Simulation summary

MgO₆PdV₂ (C2/m) was studied in PET-MAD, harmonic, on a structure that the potential relaxed and DFT didn't, where its edge ratio ν_high/ν_low of the lowest-lying vibrational band gap predicted by an ML potential (1 for a gapless spectrum) equals 1.03, its vibrational zero-point energy calculated with a machine learning force field equals 69.4 meV/atom and its vibrational entropy at 298 K by a learned potential equals 204 J/(mol K).

Ta2Nb9 (C2/m) was studied in r²SCAN, where its E_hull equals 2 meV/atom, its cohesive energy per atom equals 6.71 eV per atom, its N(EF) equals 1.39 per eV per atom, its bare electronic specific heat coefficient γ equals 36.1 mJ/(mol K²), its mass per unit volume equals 10.03 g/cm^3 and its ΔEf with SOC equals -0.003 eV per atom.

Within r²SCAN, OPtTi₃ (Cmcm) is found to have an E_hull of 25 meV/atom, a cohesive energy per atom of 6.12 eV per atom, a N(EF) of 0.70 per eV per atom, a bare electronic specific heat coefficient γ of 8.25 mJ/(mol K²), a mass per unit volume of 8.62 g/cm^3 and a ΔEf with SOC of -1.611 eV per atom.

Within r²SCAN, Ca₂Cu₂Ga (Immm) is found to have a CV,m at 50 K of 44.0 J/(mol K), a CV,m at 100 K of 90.0 J/(mol K), a CV,m at 200 K of 114.5 J/(mol K), a CV,m at 298 K of 120.0 J/(mol K), a CV,m at 600 K of 123.5 J/(mol K) and a CV,m at 1000 K of 124.5 J/(mol K).

BiMnO₆Os (P4₂nm) was studied in r2SCAN+U, where its E_hull equals 102 meV/atom, its N(EF) equals 0.20 per eV per atom, its bare electronic specific heat coefficient γ equals 4.32 mJ/(mol K²), its mass per unit volume equals 8.04 g/cm^3 and its ΔEf with SOC equals -1.363 eV per atom.

BaCaLa₂ (P4mm) was studied in r²SCAN, where its E_hull equals 59 meV/atom, its cohesive energy per atom equals 2.94 eV per atom, its N(EF) equals 1.15 per eV per atom, its bare electronic specific heat coefficient γ equals 10.84 mJ/(mol K²) and its mass per unit volume equals 4.21 g/cm^3.

Within r²SCAN, MgPdPt₃ (P2₁/m) is found to have an E_hull of 71 meV/atom, a cohesive energy per atom of 5.00 eV per atom, a N(EF) of 0.83 per eV per atom, a bare electronic specific heat coefficient γ of 9.75 mJ/(mol K²), a mass per unit volume of 15.56 g/cm^3 and a ΔEf with SOC of -0.420 eV per atom.

Within r²SCAN, Hf₂P (Pnnm) is found to have an E_hull of 0.0 meV/atom, a cohesive energy per atom of 6.47 eV per atom, a N(EF) of 0.51 per eV per atom, a bare electronic specific heat coefficient γ of 3.60 mJ/(mol K²), a mass per unit volume of 11.71 g/cm^3 and a ΔEf with SOC of -1.098 eV per atom.

Within r²SCAN, AuMg₂Y (Cmcm) is found to have an E_hull of 13 meV/atom, a cohesive energy per atom of 3.29 eV per atom, a N(EF) of 0.58 per eV per atom, a bare electronic specific heat coefficient γ of 5.44 mJ/(mol K²), a mass per unit volume of 6.10 g/cm^3 and a ΔEf with SOC of -0.569 eV per atom.

L12 Ga₃Sc was studied in r²SCAN, where its ΔSC equals 0.35 meV, its relative spread of the superconducting gap equals 14 %, its London penetration depth λL equals 35 nm, its ξ equals 320 nm, its phonon-enhanced Sommerfeld coefficient equals 6.7 mJ/(K² mol of formula units) and its Fermi-level density of states g(EF) summed over spin equals 0.45 per eV per atom. In experiments on it, the Sommerfeld coefficient is 7.04 mJ/(mol K²) (below 8 K, from the heat capacity, on a single crystal).

Sb₅₃Se₄₇ glass was studied in r2SCAN+rVV10 (remark: a learned potential made the glass), where its vibrational entropy (300 K) equals 5.53 k_B per atom and its zero-point energy (ZPE) equals 20.6 meV/atom.

Within r²SCAN, GaMo₂Nb₆ (P3̄m1) is found to have an E_hull of 61 meV/atom, a cohesive energy per atom of 5.99 eV per atom, a N(EF) of 0.59 per eV per atom, a bare electronic specific heat coefficient γ of 12.60 mJ/(mol K²) and a mass per unit volume of 8.84 g/cm^3.

Within r²SCAN, HfSc₂Zr₆ (C2/m) is found to have a cohesive energy per atom of 5.36 eV per atom, a N(EF) of 1.07 per eV per atom, a bare electronic specific heat coefficient γ of 22.59 mJ/(mol K²), a mass per unit volume of 6.40 g/cm^3 and a ΔEf with SOC of 0.037 eV per atom.

VRu2Ga (P42/mmc) was studied in PBEsol+DMFT, where its γel equals 5.124 mJ/(mol K²).

Within r²SCAN, C₂NOTi₄ (R3̄m) is found to have an E_hull of 22 meV/atom, a cohesive energy per atom of 6.92 eV per atom, a N(EF) of 0.42 per eV per atom, a bare electronic specific heat coefficient γ of 7.84 mJ/(mol K²) and a mass per unit volume of 5.15 g/cm^3.

GeMn₂W (P4/mmm) (under biaxial strain of +2.25% in the (001) plane) was studied in PBEsol+DMFT, where its γel equals 6.944 mJ/(mol K²).